Calculated properties

With r²SCAN, we obtain for Ca₃NiCu intermetallic (No. 11) an occupation n_3d per Ni atom of 9.1, a barycentre of the filled part of the Ni 3d band referenced to the Fermi energy of -1.68 eV, an occupation n_3d per Cu atom of 9.9 and a barycentre of the filled part of the Cu 3d band referenced to the Fermi energy of -2.88 eV.

Calculations on LiBa4CuO4(CO3)2 (I-42m) with r²SCAN yield an EFG Vzz (Li) of 0.088 ×10²¹ V/m², a η of the EFG at Li of 0.00, a Li NQCC (absolute value) of 0.085 MHz, a highest nuclear quadrupole resonance frequency of lithium of 0.042 MHz, an EFG Vzz (Ba) of 3.69 ×10²¹ V/m² and a η of the EFG at Ba of 0.23.

With MACE-MPA-0 (machine-learned potential), we obtain for the copper aluminum sulfide CuAlS₂ (No. 194) an average volume per atom of 19 Å^3/atom. Experimentally, CuAlS2 (I-42d) has a volume of 18.57 Å³/atom (diffraction).

Calculations on La₆Ag₃Zn intermetallic (No. 11) with r²SCAN yield an occupation n_5d per La atom of 2.4, a barycentre of the filled part of the La 5d band referenced to the Fermi energy of -1.30 eV, an occupation n_4f per La atom of 0.1, a barycentre of the filled part of the La 4f band referenced to the Fermi energy of -1.15 eV, an occupation n_4d per Ag atom of 9.7 and a barycentre of the filled part of the Ag 4d band referenced to the Fermi energy of -5.19 eV.

With DD-RSH-CAM, we obtain for SrAsH (P21/m) (-0.8% biaxial strain in the (010) plane) a theoretical minimum direct band gap of 1.588 eV.

Calculations on Nd(HCO2)3 (R3m) with r²SCAN yield an rms vibrational amplitude of oxygen in the c direction at 298 K of 0.102 Å and a root mean square atomic displacement (O, ⊥ c, 298 K) of 0.122 Å.

With r2SCAN+rVV10, we obtain for the silver mercury iodide Ag₂HgI₄ (No. 82) a distance between the nearest silver and iodine atoms of 2.82 Å and a distance between the nearest mercury and iodine atoms of 2.82 Å.

With r²SCAN, we obtain for Lu2NiSn6 (Cmmm) a width of the photon-energy range with hyperbolic dispersion of 0.00 eV and an average interband ε₂ between 800 and 2500 nm of 41.

Calculations on NiCu2Zn (P4/mmm) with r²SCAN yield an interband ε2 at 0.5 eV of 23, an interband ε2 at 0.75 eV of 42, an interband ε2 at 1 eV of 37, an interband ε2 at 1.25 eV of 28, an interband ε2 at 1.5 eV of 24 and an interband ε2 at 2 eV of 28.

Calculations on the uranium nickel germanide UNiGe (No. 62) with r²SCAN yield an unsigned on-site spin magnetic moment (U, w/ SOC) of 1.96 Bohr magnetons.

Calculations on Hf₄Pd₁₅Al intermetallic (No. 123) with r²SCAN yield a mean Bader basin volume V_Bader of Hf of 12.4 Å³, a mean Bader basin volume V_Bader of Pd of 16.9 Å³ and a mean Bader basin volume V_Bader of Al of 8.2 Å³.

Calculations on YSF (No. 12) with r²SCAN yield an electron m* (∥ a) of 0.54 mₑ, an effective mass of electrons along the crystallographic b axis of 0.87 mₑ and an effective electron mass along c* of 3.0 mₑ.

With PBEsol, we obtain for BiY₂SbO₈ (No. 65) a formation energy from the elements of -2.3 eV atom⁻¹.

Calculations on interstitial H in SrWO4 (P4/nbm) (in the growth that favours it most) with r2SCAN with HSE06 band edges yield an energy of formation for net charge +1 with the electron chemical potential at the VBM of -1.96 eV, an energy of formation for net charge 0 with the electron chemical potential at the VBM of 2.25 eV and an energy of formation for net charge -1 with the electron chemical potential at the VBM of 6.14 eV.

With r²SCAN, we obtain for the calcium tin nitride Ca₅Sn₂N₆ (No. 12) an electron effective mass along a direction 4° from [101] of 0.28 mₑ, an effective mass of electrons along the crystallographic b axis of 0.31 mₑ and an electron effective mass at 21° from the a axis of 0.38 mₑ.

Calculations on EuRuB4 (Pbam) with r²SCAN yield a shear elastic modulus of 179 GPa and a modulus of elasticity of 416 GPa.

With r²SCAN, we obtain for K2HgCdF6 (P21/c) a formation energy from the elements of -2.4 eV atom⁻¹.

Calculations on MnCo₂ intermetallic (No. 63) with r²SCAN yield an unscreened Drude plasma frequency ħω_p of 5.31 eV, a minimum unscreened ħω_p over polarizations of 4.93 eV, a lowest-energy plasmon of 15.83 eV, a total solar absorptance of an opaque surface of 41 %, a luminous transmittance T_lum for a 10 nm thin film of 22 % and a width of the photon-energy range with hyperbolic dispersion of 0.00 eV.

With r2SCAN+rVV10, we obtain for Ba₃GaBi₃ intermetallic (No. 64) a theoretical minimum direct band gap with spin-orbit coupling of 0.13 eV.

With r2SCAN+U, we obtain for the niobium vanadium oxide NbVO₄ (No. 20) (remark: elastically unstable) a D_calc of 4.70 g/cm3.

With r²SCAN, we obtain for the sodium cerium osmium hydride NaCeOsH₆ (No. 216) (at 8 GPa) (remark: without LO-TO splitting) a maximum zone-center phonon frequency (no LO-TO splitting) of 1981 cm-1.

Calculations on DyNbO4 (I41/a) with r2SCAN shifted to the HSE06 gap yield a static refractive index n(0) of 2.09, an electronic dielectric constant of 4.37, a real refractive index (589 nm) of 2.13, a birefringence in the long-wavelength limit of 0.083, a refractive-index anisotropy at 589 nm of 0.090 and an Abbe number of 38.

Calculations on Sb-site O (OSb) in wurtzite AlSb with r2SCAN+rVV10 with HSE06 band edges (remark: further charges may be stable) yield a photoluminescence linewidth at 300 K for recombination of a conduction-band electron with the defect in charge state +1 of 0.29 eV.

With r²SCAN, we obtain for RuAg₂Zn₅ intermetallic (No. 139) a formation energy from the elements of -0.1 eV atom⁻¹.

Calculations on Ga4Al3P2As5 (Imm2) (at 2 GPa) with r²SCAN yield an average volume per atom of 22 Å^3/atom.

Calculations on FeSb3(PO4)6 (R3) with r2SCAN+U yield an energy above the ground-state hull of 0.0 meV atom⁻¹, a D_calc of 3.70 g/cm3 and a ΔHf (incl. SOC) of -2.154 eV atom⁻¹.

With PBEsol, we obtain for P-site Se (SeP) in Cr₄GeC₂P (No. 187) (1 in 4) (remark: doubtful) a near-Fermi-level density of states (DOS, window half-width ≈ 0.4 eV) of 0.932 states/eV per atom, a spin polarisation near the Fermi level of 8.71 %, a net spin magnetisation per cell of 5.67 Bohr magnetons and a maximum site-projected spin moment of 0.556 Bohr magnetons.

With r2SCAN+rVV10, we obtain for amorphous aluminum silicon strontium oxide (Al₀.₇₈Si₀.₁₇Sr₀.₀₅O₁.₅₆) (remark: a learned potential made the glass) a Born effective charge averaged over Al atoms of 2.73 e, a Born effective charge averaged over O atoms of -1.79 e, a Born effective charge averaged over Si atoms of 3.12 e and a Born effective charge averaged over Sr atoms of 2.49 e.

Calculations on Sc₆PdSn₂ intermetallic (No. 189) with r²SCAN yield a net μ_spin (SOC) of 3.75 μB per formula unit.

Calculations on Rb2SnVI6 (Fm-3m) with r2SCAN+U+rVV10 yield an average volume per atom of 42 Å^3/atom.

With PET-OMat-S (machine-learned potential), we obtain for BaZnAuGa₂ intermetallic (No. 44) a wavenumber of the lowest-lying optical phonon at the Brillouin zone centre (negative if imaginary) of 59.64 cm-1.

With HSE06, we obtain for a neutral Ga-on-In antisite (GaIn) in scandium indium gallium nitride Sc₂InGa₂N₅ (No. 166) (40-atom cell) a theoretical maximum gap around the Fermi energy of 2.065 eV and a theoretical energy of the lowest unoccupied state relative to the highest occupied state of 2.065 eV.